First-principles data

r²SCAN+D3(BJ)+SOC gives the cesium zirconium chloride Cs2ZrCl6 (#164) (uniaxial [1-100] strain of +1.5%) a volume of 30.6 Å³ per atom. When unstrained Cs2ZrCl6 (Fm-3m) is measured, the volume is 31.50 Å³/atom (diffraction).
r²SCAN gives BaZr(AsO4)2 (#12) a volume of 16.0 Å³ per atom.
r²SCAN predicts that HfCuIn intermetallic (#63) has a volume of 17.9 Å³ per atom.
r²SCAN predicts that RbSrCaNF2 (#156) has a volume of 18.5 Å³ per atom.